Calculated properties

TiCu2Al (Fm-3m), Ga substituting for Ti, 1 in 8
functional: r2SCAN
a-axis length: 5.981 Å
avg. dopant–NN distance (8 neighbors): 2.525 Å
lattice volume change on a per-atom basis: 0.039 %

PbSnO3 (R-3)
functional: r2SCAN
a-axis length: 5.448 Å
c: 20.06 Å
crystal density: 7.225 g/cm³
average nearest-neighbor distance ⟨d$_{NN}$⟩: 2.112 Å
measured: PbSnO3 (phase not stated): density 8.1 g/cm³

NiV$_{2}$Se$_{6}$ (C2/m, #12)
functional: r2SCAN+D3(BJ)
a-axis length: 12.34 Å
unit-cell parameter b: 3.218 Å
c: 10.04 Å

Ni2In3 (P-3m1), -0.8% uniaxial strain along [11-20]
functional: r2SCAN
a-axis length: 4.376 Å
c: 5.317 Å
crystal density: 8.745 g/cm³
average nearest-neighbor distance ⟨d$_{NN}$⟩: 2.628 Å
minimum first-shell coordination distance d$_{min}$ of Ni: 2.626 Å
largest Ni–ligand distance in the first coordination shell: 2.958 Å
measured: unstrained Ni2In3 (P-3m1): a = 4.39 Å (experimental value quoted from a crystallographic compilation)

Ag$_{2}$In$_{5}$ (I4/mmm, #139)
functional: r2SCAN
remark: doubtful: the k-mesh, or the interpolation on it, may be too coarse
a-axis length: 3.188 Å
c: 32.07 Å

PbAg$_{2}$C$_{2}$O$_{6}$ (P-3, #147)
functional: r2SCAN+rVV10
a-axis length: 5.473 Å
c: 5.954 Å
crystal density: 5.836 g/cm³
average nearest-neighbor distance ⟨d$_{NN}$⟩: 1.583 Å

SrCaI4 (P2/m)
functional: r2SCAN+D3(BJ)
a-axis length: 7.008 Å
unit-cell parameter b: 4.605 Å
c: 8.018 Å

forsterite (Mg$_{2}$SiO$_{4}$)
functional: HSEsol
a-axis length: 10.118 Å
unit-cell parameter b: 5.935 Å
c: 4.726 Å
measured: a = 10.205, b = 5.984, c = 4.754 Å (295 K, diffraction, on the paper's own axes)

chalcopyrite AgGaSe2 (I-42d)
functional: HSE06
a-axis length: 6.042 Å
c: 11.026 Å
measured: a = 5.97 Å (chalcopyrite, X-ray diffraction)

ZnMnAsO (P4/nmm, #129)
functional: r2SCAN
a-axis length: 3.911 Å
c: 9.352 Å

LuSc$_{3}$O$_{6}$ (R3, #146)
functional: r2SCAN
a-axis length: 5.408 Å
c: 14.35 Å
crystal density: 5.563 g/cm³
average nearest-neighbor distance ⟨d$_{NN}$⟩: 2.076 Å
average distance d$_{avg}$ from Sc to the 6 nearest atoms: 2.133 Å

SrBi$_{2}$O$_{6}$ (P-31m, #162)
functional: rVV10
a-axis length: 5.690 Å
c: 5.310 Å
measured: a = 5.541, c = 5.34 Å (diffraction)

hexagonal diamond Si
functional: r2SCAN
a-axis length: 3.830 Å
c: 6.335 Å
crystal density: 2.318 g/cm³
average nearest-neighbor distance ⟨d$_{NN}$⟩: 2.351 Å
minimum first-shell coordination distance d$_{min}$ of Si: 2.351 Å
largest Si–ligand distance in the first coordination shell: 2.369 Å
measured: a = 3.8, c = 6.28 Å (δ, hP4, metastable, decompressed from β-Si); Si (Fd-3m): density 2329 kg/m³ (293 K)

AgHg$_{2}$InS$_{4}$ (I-42m, #121)
functional: r2SCAN
a-axis length: 5.913 Å
c: 11.61 Å
crystal density: 6.155 g/cm³
average nearest-neighbor distance ⟨d$_{NN}$⟩: 2.514 Å
average distance d$_{avg}$ from S to the 4 nearest atoms: 2.545 Å

Zr$_{4}$V$_{3}$CrGe$_{4}$ (C2/m, #12), 15 GPa
functional: r2SCAN
a-axis length: 5.127 Å
unit-cell parameter b: 14.06 Å
c: 5.127 Å
crystal density: 7.731 g/cm³
average nearest-neighbor distance ⟨d$_{NN}$⟩: 2.573 Å
minimum first-shell coordination distance d$_{min}$ of Ge: 2.528 Å

C15 RbBi$_{2}$
functional: r2SCAN
a-axis length: 9.604 Å
measured: a = 9.586 Å (cubic MgCu2-type Laves phase, time-of-flight neutron powder diffraction)

stannite Cu$_{2}$ZnGeSe$_{4}$, +1% uniaxial strain parallel to [110]
functional: r2SCAN
a-axis length: 5.607 Å
c: 11.12 Å
crystal density: 5.519 g/cm³
average nearest-neighbor distance ⟨d$_{NN}$⟩: 2.407 Å
minimum first-shell coordination distance d$_{min}$ of Ge: 2.413 Å
largest Ge–ligand distance in the first coordination shell: 2.418 Å
measured: unstrained Cu2ZnGeSe4 (tetragonal stannite, I-42m): density 5.5 g/cm³ (observed); unstrained Cu2ZnGeSe4 (I-42m): a = 5.611, c = 11.051 Å (295 K, X-ray powder diffraction)

ordered Mg$_{0.5}$Zn$_{0.5}$La$_{2}$Ag (R-3m, #166), -0.5% uniaxial strain parallel to [0001]
functional: r2SCAN
a-axis length: 5.446 Å
c: 26.40 Å
crystal density: 6.325 g/cm³
average nearest-neighbor distance ⟨d$_{NN}$⟩: 3.201 Å
minimum first-shell coordination distance d$_{min}$ of Mg: 3.404 Å
largest Mg–ligand distance in the first coordination shell: 3.674 Å